Simulation summary

Ga4Cu3CoY2 (space group P-4m2) by r2SCAN -> ρ × λ (worst axis) 28.5 ×10⁻¹⁶ Ω m²
AlY3 (space group P63/mmc) by r2SCAN -> m(Y) 0.28 μ_B, m(Al) -0.07 μ_B
PtSe4 (space group P21/c) by r²SCAN+rVV10 -> exfoliation energy per unit area 24.2 meV Å⁻², exfoliation energy 83 meV/atom, density of states D(EF) of the free-standing layer 0.27 per eV per atom, monolayer band overlap 0.08 eV, work function W of the 2D sheet 5.05 eV
Ga3Ir7 (space group C2/m) by MACE-MPA-0 (machine-learned potential) -> softest optical mode frequency at q = 0 (negative if unstable) -57.56 cm⁻¹
Cu2Si2O5 (space group I4/mmm) by r²SCAN+U -> formation energy -2.17 eV per atom
bixbyite In2O3 (space group Ia-3), C–Sn complex (CO–SnIn) by PBE0 -> trap level Et − Ev (2+/0) 2.71 eV
LuAsO4 (space group I41/amd) by r2SCAN -> elastic modulus c11 271 GPa, elastic modulus c12 45.2 GPa, elastic modulus c13 102 GPa, elastic modulus c33 350 GPa, elastic modulus c44 74.0 GPa, elastic modulus c66 25.1 GPa
chalcostibite CuSbS2, under 4 GPa by PBEsol -> mean atomic volume 18.9 Å3/atom [expt.: CuSbS2 (Pnma) at ambient pressure: volume 20.70 Å³/atom (diffraction)]
Sr3In(BO3)3 (space group R-3) by r2SCAN -> percentage lattice strain Δa/a at 1% volume dilatation 0.40, percent expansion of the c axis for 1% volume expansion 0.19
RhRuSrB2 (space group I-4m2) by r2SCAN -> Vzz at the Sr nucleus -11.0 ×10²¹ V/m², EFG asymmetry (Sr) 0.00, unsigned quadrupole coupling constant (QCC) of Sr 81.2 MHz, highest nuclear quadrupole resonance frequency of strontium 13.5 MHz, Vzz at the Ru nucleus 12.8 ×10²¹ V/m², EFG asymmetry (Ru) 0.00
ZnGaInO4 (space group P2/m), Li–F complex (Li_{Zn}–F_{i}), compositionally ordered alloy by HSE06 (remark: Li_Zn–F_i(+2) can rearrange into a lower defect; Li_Zn–F_i can rearrange into a lower defect; F_i(+1) can rearrange into a lower defect; F_i can rearrange into a lower defect) -> binding energy Eb for Li_{Zn}^+ + F_{i}^+ → (Li_{Zn}–F_{i})^2+ (positive = bound) 0.35 eV
Hf5Ba3O13 (space group Pmma), (1 0 1) surface plane by r2SCAN -> surface energy σ 1.10 J m-2
NiAg4TeO6 (space group P-1) by r²SCAN+U -> effective density of states for holes at T = 300 K 2.1e+20 per cm³, energy separation to the next valence band of the same spin 0.02 eV, energy spacing ΔE between the α- and β-spin valence-band tops 0.12 eV
BaAg(SeO4)2 (space group P-1) by r²SCAN shifted to the HSE06 gap -> RI (long-wavelength limit) 1.91, high-frequency dielectric constant 3.63, refractive index n (λ = 589 nm) 2.01, long-wavelength birefringence 0.208, birefringence Δn at 589 nm 0.327, direct optical absorption onset E_onset at 1 μm⁻¹ 2.38 eV
Mg8Pd2Pt (space group Immm) by r2SCAN -> perceptual lightness L* 84, colour parameter a* 10, CIELAB b* (+ yellow, − blue) 5, chroma (C*ab) 11
In2BiLaTe4 (space group P2/m) by HSE06 -> calculated energy gap 0.00 eV
Tl2HgCs2Te2 (space group C2/m) by r²SCAN+rVV10 -> electron effective mass m* 0.50 m_0
GaKCl3 (space group P21/c) by r²SCAN+rVV10 -> hull distance 16 meV/atom, cohesive energy per atom 3.32 eV per atom, mass per unit volume 2.50 g/cc
InY2 (space group P63/mmc), (10-10) surface plane, outermost layer YIn, subsurface 2 Y by r2SCAN -> E_vac − EF 3.53 eV
CrMoP2 (space group P-6m2) by r2SCAN -> mass per unit volume 6.18 g/cc, E_hull (compound itself excluded from the hull) 95 meV/atom, cohesive energy per atom 4.52 eV per atom, DOS at EF 0.32 per eV per atom
HfTiMoCu (space group P4mm) by PBEsol -> softest optical mode frequency at q = 0 (negative if unstable) 108.3 cm⁻¹
C4H6CuO5 (space group Pmn21) by r²SCAN+rVV10 and HSE06 -> high-frequency dielectric constant 2.68, lattice contribution to the permittivity ε_latt 1.22, real part of the refractive index 1.64, birefringence 0.089, sub-bandgap reflectance 0.058, αe 11.9 Å³ per formula unit
Np2O5Cl4 (space group P-1) by r²SCAN+rVV10 -> electron density-of-states effective mass 42 m_0, effective conduction band density of states (300 K) 6.7e+21 per cm³, ΔE to next CB 0.00 eV, mh* 5.5 m_0, hole density-of-states effective mass 7.4 m_0, effective density of states for holes at T = 300 K 5e+20 per cm³
zircon-type VHoO4, (1 0 0) surface plane, outermost layer O, subsurface HoVO2, from the bulk band edges by r2SCAN (remark: 4f levels left out) -> surface ionization potential (IP) 8.02 eV
AgK2Sb (space group Cmcm) by HSE06+SOC -> intrinsic electrical conductivity divided by the relaxation time at 900 K 0.00031 ×10¹⁸ per Ω m s
Sb4GaPAs4 (space group R3m), at the lattice parameters of In4GaPAs4 by r2SCAN (remark: without LO-TO splitting) -> highest-frequency Γ mode without LO–TO splitting 215 cm⁻¹
AgPt5Mg6, film with its surfaces parallel to the (001) planes, ~14 Å slab cut parallel to {101} of the tetragonal parent structure, with In occupying the outermost Mg sites by r2SCAN -> electronic DOS in a window of about ±0.2 eV centered on the Fermi energy 0.281 states/eV per atom
ZrSeHBr (space group R3m) by rev-vdW-DF2 -> mean atomic volume 19.0 Å3/atom
Sn2Rh3La (space group Imma) by r2SCAN -> g(EF) 0.18 per eV per atom
Cr2CoSe4 (space group Fd-3m) by r2SCAN -> average QTAIM charge of Co 0.83 e, average QTAIM charge of Cr 1.28 e, average QTAIM charge of Se -0.85 e
Cs3As2Br9 (space group P-3m1) by r²SCANh -> calculated minimum vertical gap between the valence and conduction bands 2.71 eV, calculated band gap with SOC 2.67 eV, mass per unit volume 4.25 g/cc, E_hull (compound itself excluded from the hull) -35 meV/atom
RuZrP (space group P31m) by AM05 -> electronic DOS in a window of about ±0.4 eV centered on the Fermi energy 0.530 states/eV per atom